{"formula": "CuPtF6", "sg": "Cc", "xc": "r²SCAN+U", "site moments (Cu) [μB]": 0.81}
{"formula": "Pm-3m SrZrO3 (110) grown on I-42d CuInSe2 (110)", "xc": "r²SCAN+rVV10", "work of separation [J/m²]": 1.08, "shortest distance across [Å]": 2.02, "interface dipole [eV]": -0.948}
{"formula": "tetragonal AgCu2I4", "sg": "P-42m, No. 111", "case": "+2.4% biaxial strain in the (001) plane", "xc": "GFN1-xTB (tight binding)", "lowest optical phonon at the zone centre (negative if imaginary) [cm⁻¹]": 44.25}
{"formula": "hexagonal Mn6Bi2P", "sg": "P-62m, No. 189", "xc": "r2SCAN", "density of states within about 0.2 eV of the Fermi level [states/eV per atom]": 0.299, "spin polarisation near the Fermi level [%]": 72.87, "largest spin moment on one atom [μB]": 3.821}
{"formula": "monoclinic C16H16CdO10S", "sg": "C2, No. 5", "xc": "r²SCAN+rVV10", "hole mass (along b) [m_e]": 4.0}
{"formula": "CsPuO4", "sg": "P21/c", "xc": "r²SCAN+U", "sizes of spin moments (with spin-orbit coupling, Pu) [μB]": 0.93}
{"formula": "AlB2-type tantalum diboride", "sg": "P6/mmm, No. 191", "xc": "HSE06", "density of states within about 0.4 eV of the Fermi level [states/eV per atom]": 0.291, "shear modulus (Hill average) [GPa]": 216.5, "Young's modulus (Hill average) [GPa]": 531.2, "elastic constant C11 [GPa]": 647.1, "elastic constant C12 [GPa]": 149.0, "elastic constant C13 [GPa]": 211.0, "measured": "shear modulus 228 GPa (powder), Young's modulus 478 GPa (ceramic, 298 K, extrapolated to zero porosity)"}
{"formula": "HgZnSeS", "sg": "R3m", "xc": "r²SCAN+rVV10", "density [g/cm³]": 6.55, "energy above competing phases [meV/atom]": 84, "cohesive energy [eV/atom]": 2.58}